First-principles data

Zr10RhSnSb4 (I422) by r²SCAN → spectral width of the indefinite-permittivity range 0.00 eV, mean imaginary part of the interband dielectric function from 800 to 2500 nm 43
HgCdGeSiP4 (I-4) by r²SCAN → cell volume per atom 22 Å³/atom
Na2PdTeS (Cm) by HSE06 with spin-orbit coupling → HSE06 spin splitting at the conduction band minimum 115 meV, HSE06 band gap including spin-orbit coupling 1.02 eV, proportion of spin along one axis at the top of the valence band (HSE06 functional) 96 %, VBM spin splitting (HSE06) 165 meV, HSE06 k-linear spin-splitting coefficient at the VBM 1.01 eV Å, offset of the smallest direct gap above the band gap from the HSE06 hybrid functional with spin-orbit interaction 0.90 eV
Ba2(BO3)Br (P-3m1), O self-interstitial (O_{i}), in the growth that favours it most by r2SCAN with HSE06 band edges (remark: further charges may be stable) → formation energy at the VBM for charge state 0 2.09 eV, formation energy at the VBM for charge state -1 4.00 eV, formation energy at the VBM for charge state -2 6.24 eV
Y3Au2Al7 (R-3m) by r²SCAN → C11 177 GPa, C12 45.3 GPa, C13 61.6 GPa, C33 199 GPa, C44 63.6 GPa, C14 -4.0 GPa
BaVOF4(010) slab (Fdd2), F termination above OF by r2SCAN+U → γ_surf 0.3 J/m2
Ir(111) on SrF2(111) (fluorite structure) by r2SCAN+rVV10 (remark: this method failed a lab check: a work of adhesion's change between two substrates) → reversible work per unit area to separate the interface into two free surfaces 0.54 J/m2, min(W_sep, 2γ_metal) 0.54 J/m2, wetting angle θ 144 deg
Rh3IrGa4 (P4/mmm) by r²SCAN → Rh 4d electron count per atom (filled states) 8.4, barycentre of the filled part of the Rh 4d band referenced to the Fermi energy -3.30 eV, Ir 5d electron count per atom (filled states) 8.1, barycentre of the filled part of the Ir 5d band referenced to the Fermi energy -3.63 eV, Ga 4s electron count per atom (filled states) 1.0, barycentre of the filled part of the Ga 4s band referenced to the Fermi energy -8.44 eV
Gd3BiO3 (C2/m) by r²SCAN → magnitude of the Gd spin magnetic moment with spin-orbit coupling 6.81 μ_B
SiGeO4 (P21212) by r²SCAN → frequency of the lowest Γ-point optical mode (negative values denote imaginary frequencies) 244.3 cm⁻¹, κ_l,avg (300 K) 28.56 W/m-K, direction-averaged lattice contribution to the thermal conductivity at 300 K with every element isotopically pure 29.63 W/m-K
LiNbF6 (R-3) by r²SCAN → Fröhlich coupling constant α for holes 16.7, average ħω_LO 64 meV
VMo (P4/nmm), 2 + 2 superlattice by r²SCAN → resistivity ρ at 300 K 7 uOhm cm
KLiCa2Cl6 (R3) by r2SCAN + spin-orbit coupling → hole-band spin splitting 46 meV, spin splitting of the conduction band 0.00 meV
C9H21O4P (P63) by r2SCAN+rVV10 → minimum hydrogen–oxygen bond distance d_min 0.98 Å, minimum carbon–hydrogen bond distance d_min 1.09 Å, minimum phosphorus–oxygen bond distance d_min 1.53 Å
PbO (Imm2) by MACE-MPA-0 (machine-learned potential) → cell volume per atom 23 Å³/atom; vs observed: PbO (P4/nmm): volume 19.84 Å³/atom (diffraction)
YSc2Hf3C5N (P1) by PET-OMAD-S (machine-learned potential) → formation energy -0.9 eV per atom
Mg2Zr3Ag2 (Cmmm) by r²SCAN → Fermi-level density of states 0.62 per eV per atom
Ag4Se (P21/c) by r2SCAN+rVV10 → magnetic moment 0.0 μB/atom
MgGa4 (Imma) by r²SCAN → spectral width of the indefinite-permittivity range 0.00 eV, mean imaginary part of the interband dielectric function from 800 to 2500 nm 84
SrRh(BO3)2 (R-3) by r²SCAN → absorptive part of the interband relative permittivity at 3 eV 4.0, absorptive part of the interband relative permittivity at 5 eV 4.2
Na2Cr2O7 (P-1) by r²SCAN → C11 51.3 GPa, C12 14.1 GPa, C13 13.5 GPa, C22 55.7 GPa, C23 13.4 GPa, C33 40.4 GPa
TaNb3Mo4 (Pmmm) by GGA-PBEsol → Debye temperature from elastic constants 378.0 K
Ni2PdSi4 (R-3m) by r²SCAN → absorptive part of the interband relative permittivity at 3 eV 15, absorptive part of the interband relative permittivity at 5 eV 9.5
chalcopyrite AgAlS2, Ag self-interstitial (Ag_{i}), in the growth that favours it most by r2SCAN with HSE06 band edges → formation energy (E_F = E_g/2) 1.48 eV
a-Zr22.5Pb14.3Ba1.9O61.2 by r2SCAN+rVV10 (remark: a learned potential made the glass) → specific heat capacity in the harmonic approximation at 100 K 0.156 J g⁻¹ K⁻¹, specific heat capacity in the harmonic approximation at 150 K 0.219 J g⁻¹ K⁻¹, specific heat capacity in the harmonic approximation at 200 K 0.266 J g⁻¹ K⁻¹, specific heat capacity in the harmonic approximation at 250 K 0.298 J g⁻¹ K⁻¹, specific heat capacity in the harmonic approximation at 300 K 0.322 J g⁻¹ K⁻¹, specific heat capacity in the harmonic approximation at 400 K 0.350 J g⁻¹ K⁻¹
Ni3IrGa4 (I4/mmm) by r²SCAN → average Bader charge of Ni -0.27 e, average Bader charge of Ir -1.17 e, average Bader charge of Ga 0.50 e
P2O2Te (I4/mmm) by MACE-MPA-0 (machine-learned potential) → cell volume per atom 15 Å³/atom
Rh4Pt2Sn2B (I4/mmm) by r²SCAN → B NQCC (absolute value) 0.196 MHz, highest-frequency B NQR line 0.098 MHz
TiW5Cr6 (Immm) by r²SCAN → magnetic moment 0.1 μB/atom
MgMn2Se3 (Immm) by r2SCAN shifted to the HSE06 gap → calculated absorption threshold measured from the band-gap energy 0.51 eV, direct absorption edge (α = 10 μm⁻¹) 3.16 eV, α_direct at λ = 589 nm 0.00 per μm, ideal solar cell efficiency η (thickness L = 0.5 μm, direct absorption) 6.7 %
Zn2(SO3)(SO4) (P-1) by r²SCAN → phonon free energy at 50 K 83 meV atom⁻¹, phonon free energy at 100 K 81 meV atom⁻¹, phonon free energy at 200 K 71 meV atom⁻¹, phonon free energy at 298 K 55 meV atom⁻¹, phonon free energy at 600 K -29 meV atom⁻¹, phonon free energy at 1000 K -192 meV atom⁻¹
CuMg30ZnO32 (P4/mmm) by r²SCAN → effective DOS N_v (T = 300 K) 5.3e+20 cm⁻³, splitting between the top valence band and the next same-spin band 1.43 eV, separation of the valence-band edges of the two spin channels 0.54 eV